Computed values

Crystal & Space group & Case & Method & Result & experiment \\
\hline
face-centered cubic Au & - & - & PBEsol & bulk modulus 177 GPa & bulk modulus = 180 GPa (fcc) \\
trigonal Cl$_6$FeHf & P$\bar{3}$1c & - & r2SCAN+rVV10 & volume 24 Å³ per atom & volume = 25.10 Å³/atom (diffraction) \\
monoclinic Li$_2$Se$_3$Sn & Cc & - & a switching path (energies and Berry phases in r2SCAN+rVV10) & ideal switching field 42.1 MV/cm & - \\
cubic AgH$_3$La & Pm$\bar{3}$m & - & BEEF-vdW & calculated band gap 0.0 eV & - \\
hcp Y & P6$_3$/mmc & - & PBEsol & volume 31 Å³ per atom & volume = 33.79 Å³/atom (diffraction) \\
tetragonal O$_6$RhSr$_2$Ta & I4/m & - & HSE06 & calculated least direct gap 3.08 eV & - \\
alpha-CW & - & biaxially strained by +1% in the (0001) plane & PBEsol & lowest optical phonon at the zone centre (negative if imaginary) 578.0 cm⁻¹; resistivity from phonons at 300 K (in the basal plane) 11.21 μΩ cm; resistivity from phonons at 300 K (along c) 13.51 μΩ cm; electron-phonon coupling constant λ 0.158; electrons' mean free path at 300 K 23.09 nm & unstrained CW (hexagonal, P-6m2): resistivity = 20 μΩ cm (293 K) \\
rhombohedral LiNaNb$_2$O$_6$ & R3 & (0001) in-plane biaxial strain of +2%, no out-of-plane cell relaxation & PBE & calculated band gap 3.0 eV & - \\
tetragonal Cu$_2$FeMnP$_2$ & P4$_2$22 & - & r2SCAN & largest atomic moment 3.37 μB; magnetisation 0.00 T; size of the spin polarisation at Fermi level 0.0 %; lead of parallel spins over the best other order -182 meV per magnetic atom & - \\
layered lithium cobalt oxide & R-3m & - & HSE06 & calculated least direct gap 4.32 eV & - \\
rhombohedral Br$_3$CsPb & R$\bar{3}$m & - & HSEsol & formation energy -1.4 eV per atom & - \\
tetragonal AgFSrTe & P4/nmm & constrained to the BaAgTeF lattice & PBEsol & mean distance to the nearest neighbour 2.733 Å; mean distance from the Sr site to its 4 nearest neighbours 2.573 Å & - \\
alpha-Pt$_2$Si & - & - & optB88-vdW & volume 16 Å³ per atom & volume = 15.49 Å³/atom (diffraction) \\
cubic AuK & Fm$\bar{3}$m & - & r2SCAN+rVV10 & density 5.55 g/cm³; energy above competing phases 127 meV/atom; cohesive energy 2.51 eV/atom & - \\
monoclinic AcKO$_6$Sn$_2$ & Cm & - & r2SCAN & volume 14 Å³ per atom & - \\
monoclinic P$_2$Ti & C2/m & - & r2SCAN & density 3.92 g/cm³; energy above competing phases 179 meV/atom; cohesive energy 4.52 eV/atom; states at Fermi level 0.48 per eV per atom & P2Ti (phase not stated): density = 4.272 g/cm³ (X-ray) \\
antifluorite Li$_2$Te & Fm$\bar{3}$m & - & r2SCAN+D3(BJ) & hole mass (harmonic mean over directions) 0.485 m_e & - \\
rhombohedral BaHgO$_2$ & R$\bar{3}$m & - & PBEsol & bulk modulus 52 GPa & - \\
cubic Ga$_3$V$_{13}$ & Fm$\bar{3}$ & - & PBE & density 6.63 g/cm³; energy above competing phases -18 meV/atom; cohesive energy 5.02 eV/atom; states at Fermi level 1.55 per eV per atom & - \\
rhombohedral AgCo & R$\bar{3}$m & (11$\bar{2}$0) face, thickness t = 4.1 Å & WC & density of states within about 0.2 eV of the Fermi level 1.161 states/eV per atom; spin polarisation near the Fermi level -72.05 %; largest spin moment on one atom 1.989 μB & - \\
cubic CCe$_3$Sn & Pm$\bar{3}$m & - & r2SCAN+rVV10 & magnetic moment 0.5 μB per atom & - \\
rhombohedral Cr$_2$O$_3$ & R$\bar{3}$c & - & r2SCAN & largest atomic moment 2.35 μB; magnetisation 0.00 T; lead of parallel spins over the best other order -72 meV per magnetic atom & ordered moment = 2.8 μB (corundum, for Cr, neutron diffraction) \\
triclinic BiCl$_4$Sb & P1 & - & r2SCAN+rVV10 & volume 28 Å³ per atom & - \\
Rb2FeCrF6 & I4/mmm & - & r2SCAN+U & formation energy -2.8 eV per atom & - \\
trigonal Bi$_2$CaMgMn & P$\bar{3}$m1 & - & HSE06 & volume 30 Å³ per atom & - \\
hexagonal PdRaTl & P$\bar{6}$2m & - & r2SCAN & formation energy -0.5 eV per atom & - \\
orthorhombic Nb$_8$Pd & Fmmm & - & PBEsol & lowest plasma frequency of any direction 4.07 eV; highest plasma frequency of any direction 7.74 eV; root-mean-square Fermi velocity 4.78 10⁵ m/s; resistivity times mean free path 6.6 10⁻¹⁶ Ω m²; resistivity times mean free path, along the best axis 4.3 10⁻¹⁶ Ω m²; resistivity times mean free path, along the worst axis 14.0 10⁻¹⁶ Ω m² & - \\
triclinic Mo$_2$O$_7$Tl$_2$ & P$\bar{1}$ & - & r2SCAN+rVV10 & formation energy -1.9 eV per atom & - \\
tetragonal AsGaHf$_2$Te$_2$ & P$\bar{4}$m2 & - & r2SCAN+rVV10 & formation energy -0.8 eV per atom & - \\
orthorhombic BaN$_4$P$_2$ & Imm2 & - & r2SCAN & bulk modulus 139 GPa & - \\
tetragonal La$_3$O$_9$RuTi$_2$ & P4/mmm & P = 16 GPa & PBE & density of states within about 0.4 eV of the Fermi level 0.326 states/eV per atom & - \\
As & - & sheet, -2% biaxial strain in its plane & PBEsol & electron affinity 4.0 eV & - \\